{"formula": "C14H10N2O9Re2", "sg": "#2", "xc": "r2SCAN+rVV10", "energy above hull [meV/atom]": 272, "cohesive energy [eV/atom]": 5.39, "density [g/cm³]": 2.72, "formation energy with spin-orbit coupling [eV/atom]": -0.454}
{"formula": "Zr6Fe2Al", "sg": "Immm", "xc": "r²SCAN", "largest spin moment within a sphere [μB]": 1.92}
{"formula": "In2CF2", "sg": "P-3m1", "xc": "HSE06", "formation energy [eV per atom]": -0.82}
{"formula": "Mg4Cd2S3Se3", "sg": "#156", "xc": "r²SCAN", "calculated band gap [eV]": 2.06}
{"formula": "AgAsS2", "sg": "#9", "xc": "r2SCAN+rVV10", "net magnetic moment [μB per atom]": 0.00}
{"formula": "In3VF6", "sg": "Pnnm", "xc": "r2SCAN+U", "mean Bader basin volume (In) [Å³]": 28.7, "mean Bader basin volume (V) [Å³]": 7.8, "mean Bader basin volume (F) [Å³]": 14.8}
{"formula": "PuScLi2Te4", "sg": "#10", "xc": "r2SCAN+rVV10", "formation energy [eV per atom]": -1.33}
{"formula": "ZrU2Tl2Se6", "sg": "#12", "xc": "r2SCAN+rVV10", "field gradient Vzz (Tl) [×10²¹ V/m²]": -5.50, "field gradient's asymmetry (Tl)": 0.08, "field gradient Vzz (Zr) [×10²¹ V/m²]": -1.30, "field gradient's asymmetry (Zr)": 0.37, "quadrupole coupling size (Zr) [MHz]": 5.52, "highest NQR line (Zr) [MHz]": 1.61}
{"formula": "PdSnF6", "sg": "P-31c", "case": "at 600 K", "xc": "r²SCAN", "lattice thermal conductivity within one 100 nm grain (a) [W/(m K)]": 1.5, "lattice thermal conductivity within one 100 nm grain (b) [W/(m K)]": 1.5, "lattice thermal conductivity within one 100 nm grain (c) [W/(m K)]": 2.4}
{"formula": "Cu2YGaSe4", "sg": "I-42m", "case": "on the lattice of Cu2InGaSe4", "xc": "HSE06", "calculated band gap [eV]": 2.17}
{"formula": "largely disordered AlNi on top of zirconia, with 7 O/nm² at the interface", "xc": "r2SCAN with HSE06 band edges", "remark": "a learned potential made the glass; doubtful", "hole barrier [eV]": 4.014}
{"formula": "CuNi2Mo", "sg": "#225", "xc": "r²SCAN", "volume [Å³ per atom]": 12.0}
{"formula": "Sc2ZrTiN4", "sg": "P2/m", "xc": "r²SCAN", "resistivity times mean free path along worst axis [×10⁻¹⁶ Ω m²]": 12.1}
{"formula": "Cu4PtSi", "sg": "#12", "xc": "r²SCAN", "permittivity at 633 nm (ε1)": -10, "permittivity at 633 nm (ε2)": 12}
{"formula": "PtIrSi2", "sg": "#31", "xc": "r²SCAN", "resistivity at 300 K [μΩ cm]": 24.8}
{"formula": "Mg2Na3P5O16", "sg": "#13", "case": "for T = 600 K", "xc": "r²SCAN", "lattice thermal conductivity (a) [W/(m K)]": 1.2, "lattice thermal conductivity (b) [W/(m K)]": 1.2, "lattice thermal conductivity (c) [W/(m K)]": 1.3}
{"formula": "zinc-blende GaP", "sg": "F-43m", "case": "Cd on Ga's site next to Cd on Ga's site", "xc": "r²SCAN", "transition level above valence band (-1/-2) [eV]": 0.47}
{"formula": "Ga3In2P3S3", "sg": "#25", "case": "for T = 300 K", "xc": "r²SCAN", "median free path (heat carriers) [nm]": 44, "median speed (heat carriers) [km/s]": 2.1, "median lifetime (heat carriers) [ps]": 25}
{"formula": "delafossite silver aluminium oxide", "sg": "#166", "case": "-1.5% uniaxial strain parallel to [11-20]", "xc": "WC", "calculated band gap [eV]": 1.47, "measured": "unstrained AgAlO2 (R-3m): optical gap 3.6 eV (powder, diffuse reflectance)"}
{"formula": "monoclinic tungstia", "sg": "#14", "case": "neutral Vac_O, Wyckoff 4e, x = 0.21, y = 0.01, z = 1.0, oxygen-rich growth conditions", "xc": "r²SCAN", "unrelaxed formation energy [eV]": 6.03, "change of net moment [μB]": 0.0}
{"formula": "Ba7CuFe6F34", "sg": "C2/m", "xc": "r2SCAN+U shifted to the HSE06 gap", "refractive index at long wavelengths": 1.50, "electronic permittivity": 2.25, "refractive index at 589 nm": 1.51, "birefringence at long wavelengths": 0.007, "birefringence at 589 nm": 0.007, "Abbe number": 76}
{"formula": "potassium metathioborate", "sg": "#167", "case": "electron carriers", "xc": "r2SCAN+SOC", "highest power factor over relaxation time (300 K) [×10¹⁰ W/(m K² s)]": 14, "highest power factor over relaxation time (600 K) [×10¹⁰ W/(m K² s)]": 17, "highest power factor over relaxation time (900 K) [×10¹⁰ W/(m K² s)]": 17}
{"formula": "tungsten sulfide selenide", "sg": "#187", "case": "free holes", "xc": "r2SCAN+SOC", "remark": "The undoped crystal's own electrons and holes change the coefficient by 10 μV/K or more up to 10¹⁸ per cm³ at 600 K and up to 10¹⁹ at 900 K, and the second set's often at heavier doping and lower temperature too. Those values hang on the gap, and on giving electrons and holes the same relaxation time. r2SCAN usually makes a gap too narrow. HSE06 gives these bands a gap of 0.98 eV", "Seebeck coefficient at 600 K (doping 1e+18 per cm³) [μV/K]": 560, "Seebeck coefficient at 600 K (doping 1e+19 per cm³) [μV/K]": 378, "Seebeck coefficient at 600 K (doping 1e+20 per cm³) [μV/K]": 190, "Seebeck coefficient at 600 K (doping 1e+21 per cm³) [μV/K]": 54}
{"formula": "monoclinic zirconium(IV) oxide", "case": "nearest-neighbor Ga_Zr–Sr_Zr pair", "xc": "HSE06", "remark": "the host may rearrange around Ga_Zr–Sr_Zr(0); the host may rearrange around Sr_Zr(0)", "binding energy (positive if they attract) (Ga_Zr(0) + Sr_Zr(0) → Ga_Zr–Sr_Zr(0)) [eV]": 1.27}
{"formula": "Na3BP2", "sg": "#14", "xc": "r²SCAN", "distance to the next valence band [eV]": 0.06}
{"formula": "La11Ni4Si6", "sg": "C2/m", "xc": "r²SCAN", "mean Bader charge (La) [e]": 1.23, "mean Bader charge (Ni) [e]": -0.90, "mean Bader charge (Si) [e]": -1.67}
{"formula": "inverse trirutile Mn2TeO6", "sg": "#136", "xc": "Meep, on r2SCAN with the gap of HSE06", "wire-grid extinction ratio at 365 nm [dB]": 18.7, "wire-grid transmittance at 365 nm [%]": 63}
{"formula": "PdTa2Hf2", "sg": "#139", "xc": "r²SCAN", "reflectance (450 nm) [%]": 55, "reflectance (550 nm) [%]": 57, "reflectance (633 nm) [%]": 55, "reflectance (650 nm) [%]": 55}
{"formula": "BiNa3O3", "sg": "#217", "case": "electron carriers", "xc": "r2SCAN+SOC", "remark": "The electrons are so heavy that they may hop rather than move in bands, which the calculation assumes", "highest power factor over relaxation time (300 K) [×10¹⁰ W/(m K² s)]": 4.3, "highest power factor over relaxation time (600 K) [×10¹⁰ W/(m K² s)]": 3.5, "highest power factor over relaxation time (900 K) [×10¹⁰ W/(m K² s)]": 3.5}
{"formula": "SrAg2S2", "sg": "I41/amd", "case": "(100) surface", "xc": "r²SCAN", "surface ionization energy [eV]": 5.05}
{"formula": "In6AgSr", "sg": "#123", "xc": "r²SCAN", "mean Bader basin volume (Sr) [Å³]": 22.9, "mean Bader basin volume (Ag) [Å³]": 22.8, "mean Bader basin volume (In) [Å³]": 28.6}
{"formula": "Al2Fe4C", "sg": "#141", "xc": "r²SCAN", "states at the Fermi level per eV per atom of its element (Fe 3d)": 0.42, "states at the Fermi level per eV per atom of its element (Al 3p)": 0.071, "states at the Fermi level per eV per atom of its element (C 2p)": 0.064}